## rhombohedral MgSe$_{2}$ (R$\bar{3}$m, rhombohedral)
DFT (r2SCAN) results
VB1–VB2 splitting: 0.37 eV

## tetragonal ZrRh$_{2}$Ir (P4/mmm, tetragonal)
DFT (r2SCAN) results
remark: metallic, and in good metals electrons carry most of the heat
K/G: 1.85
longitudinal elastic wave velocity (v$_{l}$): 5.68 km s⁻¹
transverse speed of sound: 3.18 km s⁻¹
Debye-averaged speed of sound: 3.54 km s⁻¹
Debye temperature (Θ$_{D}$): 425 K
κ$_{ph}$,min: 1.1 W/(m·K)

## monoclinic SrLaAuTe$_{3}$ (P2$_{1}$/m, monoclinic)
r²SCAN+rVV10 results
energy above the convex hull: 71 meV atom⁻¹
E$_{coh}$ per atom: 4.35 eV per atom
D$_{calc}$: 6.72 g/cm^3
DFT+SOC formation energy: -1.420 eV per atom

## Zn0.875Mg0.125TiO3 (R-3), random alloy
DFT (r2SCAN) results
volume per atom: 10 Å^3/atom

## cubic Cu$_{3}$AsS$_{4}$ (P$\bar{4}$3m, cubic), uniaxial [110] strain of +2%
HISS results
remark: doubtful
calculated lowest direct bandgap: 1.428 eV
experiment: unstrained Cu3AsS4 (Pmn21): smallest direct gap = 1.44 eV (optical and photocurrent spectra)

## L12 Ni$_{3}$Fe
hybrid DFT (HSE06) results
remark: without LO-TO splitting
highest phonon wavenumber at q = 0 (without LO–TO splitting): 302 1/cm

## rhombohedral MgMnTi$_{2}$O$_{6}$ (R3, rhombohedral)
r²SCAN+U results
mean on-site force constant Φ$_{ii}$ of Mg: 149 N/m
mean on-site force constant Φ$_{ii}$ of Mn: 149 N/m
mean on-site force constant Φ$_{ii}$ of Ti: 382 N/m
mean on-site force constant Φ$_{ii}$ of O: 208 N/m

## monoclinic GeAsTe$_{3}$ (P2$_{1}$/m, monoclinic)
r²SCAN+rVV10 results
largest phonon frequency in the Brillouin zone: 210 1/cm
mean vibrational frequency: 101 1/cm
Debye temperature from the mean phonon frequency: 194 K
largest phonon band gap: 0 1/cm
vibrational zero-point energy: 18.9 meV atom⁻¹
c$_{V}$(298 K): 0.230 J g⁻¹ K⁻¹

## orthorhombic ScTi$_{5}$Pd$_{6}$ (Immm, orthorhombic)
DFT (r2SCAN) results
plasma frequency: 3.35 eV
v$_{F}$,rms: 2.88 ×10⁵ m/s
λ × ρ$_{0}$: 14.6 ×10⁻¹⁶ Ω m²
ω$_{p}$,min: 3.12 eV
largest intraband plasma frequency: 3.49 eV
ρλ product along the best axis: 12.5 ×10⁻¹⁶ Ω m²

## Zn4MnO5 (Cm)
r²SCAN+U results
total magnetic moment per atom: 0.0 μB/atom

## rhombohedral ordered CdTe$_{0.2}$S$_{0.8}$ (R3m, rhombohedral), n-type carriers
r²SCAN + SOC results
remark: The undoped crystal's own electrons and holes change the coefficient by 10 μV/K or more up to 10¹⁸ per cm³ at 300 K, up to 10¹⁹ at 600 K and up to 10¹⁹ at 900 K, and the second set's often at heavier doping and lower temperature too. Those values hang on the gap, and on giving electrons and holes the same relaxation time. r2SCAN can close a real gap. HSE06 gives these bands a gap of 0.31 eV
(PF/τ)_max (600 K, abs(S) ≥ 100 μV/K): 3.3 ×10¹⁰ W/(m K² s)
(PF/τ)_max (900 K, abs(S) ≥ 100 μV/K): 6.0 ×10¹⁰ W/(m K² s)

## cubic Ba$_{3}$InO (Pm$\bar{3}$m, cubic), +3% (001) biaxial strain, out-of-plane dimension fixed
DFT-PBEsol results
calculated VBM–CBM gap: 0.0 eV

## orthorhombic Ni$_{6}$RuGa (Fmmm, orthorhombic)
DFT (r2SCAN) results
optical absorption per unit volume of a small spherical particle in water between 400 and 700 nm: 13 μm²/μm³
optical absorption per unit volume of a small spherical particle in water between 700 and 1350 nm: 3.0 μm²/μm³

## monoclinic RhClI$_{2}$ (C2/m, monoclinic), nanosheet, 2-layer-thick film
HSE06+D3 results
cleavage energy E$_{cl}$: 0.2 J m⁻²

## hexagonal SrCuSi (P6$_{3}$/mmc, hexagonal)
PET-MAD-S 1.6 (machine-learned potential) results
volume per atom: 23 Å^3/atom

## epsilon-Ag3Sn (Pmmn), -0.75% uniaxial strain along [010]
DFT-PBEsol results
E$_{strained}$ − E$_{unstrained}$: 0.263 meV atom⁻¹
tension-positive uniaxial stress: -0.697 GPa

## C14H14N2O (P-1)
r²SCAN+rVV10 results
K/G: 2.14
longitudinal elastic wave velocity (v$_{l}$): 3.83 km s⁻¹
transverse speed of sound: 2.06 km s⁻¹
Debye-averaged speed of sound: 2.30 km s⁻¹
Debye temperature (Θ$_{D}$): 331 K
κ$_{ph}$,min: 1.0 W/(m·K)

## tetragonal Y$_{5}$PdAg$_{4}$ (P4/mmm, tetragonal)
DFT (r2SCAN) results
E$_{form}$: -0.4 eV per atom

## trigonal NiVAsO$_{6}$ (P$\bar{3}$1c, trigonal)
r²SCAN+U results
Curie–Weiss temperature: -25 K

## cubic Fr$_{2}$SnCl$_{6}$ (Fm$\bar{3}$m, cubic)
r²SCAN + SOC results
SOC-corrected r2SCAN band gap: 3.15 eV

## CrSiTe4 (C2/m)
r²SCAN+rVV10 results
occupied Te 5p band centre relative to E$_{F}$: -2.62 eV

## AcBS3 (Pna21)
DFT (r2SCAN) results
Ac 6d electron count per atom (filled states): 1.7
Ac 5f electron count per atom (filled states): 0.4
actinium 5f band centre (filled states only, valence band top at zero): -2.58 eV
B 2p electron count per atom (filled states): 2.3
S 3p electron count per atom (filled states): 4.5
sulfur 3p band centre (filled states only, valence band top at zero): -2.01 eV

## InPO4 (Cmmm), +1.8% shear strain between [010] and [100]
SevenNet-l3i5 (machine-learned potential) results
minimum optical phonon frequency ω$_{min}$ at the Γ point (imaginary modes negative): -108.8 1/cm

## Mg2AgBi (P4/mmm)
DFT (r2SCAN) results
orbital-resolved DOS at E$_{F}$ for Ag 4d (eV⁻¹ per Ag atom): 0.035
orbital-resolved DOS at E$_{F}$ for Bi 6s (eV⁻¹ per Bi atom): 0.029
orbital-resolved DOS at E$_{F}$ for Bi 6p (eV⁻¹ per Bi atom): 0.26

## tetragonal ordered Hf$_{0.5}$Ti$_{0.5}$Pd$_{3}$ (P4/mmm, tetragonal)
DFT (r2SCAN) results
resistivity–mean free path product along the worst axis: 90.1 ×10⁻¹⁶ Ω m²

## Ca3LaAl8 (P3m1)
DFT (r2SCAN) results
La 5d electron count per atom (filled states): 2.6
occupied La 5d band centre relative to E$_{F}$: -2.02 eV
La 4f electron count per atom (filled states): 0.2
occupied La 4f band centre relative to E$_{F}$: -1.29 eV
Al 3p electron count per atom (filled states): 2.4
occupied Al 3p band centre relative to E$_{F}$: -2.84 eV

## monoclinic Sr$_{6}$MgRu$_{2}$O$_{12}$ (C2/m, monoclinic), 300 K
DFT (r2SCAN) results
a-axis lattice thermal conductivity: 3.2 W/(m·K)
lattice thermal conductivity along the b axis: 3.7 W/(m·K)
κ$_{ph}$ ∥ c: 3.4 W/(m·K)

## monoclinic Na$_{4}$AlTiGe$_{2}$O$_{8}$(PO$_{4}$) (Cc, monoclinic)
DFT (r2SCAN) results
calculated VBM–CBM gap: 3.3 eV

## monoclinic CsBiPdF$_{6}$ (Cm, monoclinic)
DFT (r2SCAN) results
electron effective mass along b: 0.78 m_0
electron effective mass along a: 0.99 m_0
electron mass parallel to the c-axis: 14 m_0

## monoclinic ordered VTe$_{1.5}$Se$_{0.5}$ (C2/m, monoclinic)
r²SCAN+rVV10 results
resistivity–mean free path product along the worst axis: 61.8 ×10⁻¹⁶ Ω m²
current spin polarisation P: -30 %

## monoclinic In$_{4}$Se$_{3}$S$_{2}$ (C2/m, monoclinic)
r²SCAN+rVV10 results
In–S nearest-neighbor distance: 2.61 angstrom
In–Se nearest-neighbor distance: 2.77 angstrom

## monoclinic Cd$_{4}$Hg$_{3}$ZnS$_{8}$ (Pm, monoclinic), neutral antisite mercury on the cadmium sublattice (site 3 of 4), 32-atom supercell, referenced to the pure elements
BEEF-vdW results
remark: doubtful: it includes the strain energy of another functional's geometry
E$_{form}$: 1.3 eV